Compound  Space group  System  Functional  Result  measured
Ca2GaSnN3  Pnma, no. 62  -  DFT-r2SCAN  mean atomic volume 14.8 Å³/atom  -
CdHg2ZnS4  R3m, no. 160  -  PET-OMat-S (machine-learned potential)  isotropic shear modulus μ (Hill approximation) 18.64 GPa; modulus of elasticity (Hill average) 50.10 GPa; stiffness matrix element C11 81.02 GPa; stiffness matrix element C12 38.66 GPa; stiffness matrix element C13 36.82 GPa; stiffness matrix element C33 96.04 GPa  -
Pd4SnSi3  Pm, no. 6  -  DFT-r2SCAN  bulk modulus B 142 GPa  -
Ni2In3  P-3m1, no. 164  +1.2% uniaxial strain along [0001]  DFT-r2SCAN  mean atomic volume 17.8 Å³/atom  unstrained Ni2In3 (P-3m1): volume = 17.65 Å³/atom (diffraction)
Sr2ScInS5  Cmc2_1, no. 36  -  DFT-r2SCAN  ⟨q_Bader⟩(Sr) 1.56 e; ⟨q_Bader⟩(Sc) 1.88 e; ⟨q_Bader⟩(In) 1.32 e; ⟨q_Bader⟩(S) -1.26 e  -
Li3Sc2PuSe6  C2/m, no. 12  -  DFT-r2SCAN  E above hull 10 meV/atom; atomisation energy per atom 4.40 eV/atom; density ρ 5.23 g cm⁻³; formation energy per atom including spin-orbit coupling -1.789 eV/atom  -
YAG (yttrium aluminum garnet)  -  Y-site Ta (TaY)  DFT-HSE06  emission FWHM at room temperature for hole capture in charge state +1 0.68 eV  -
Ag2MnGeTe4  Pmn21  -  r2SCAN+rVV10  a-axis hole effective mass 0.28 m0; hole effective mass along [001] 1.8 m0; m*h,b 2.3 m0  -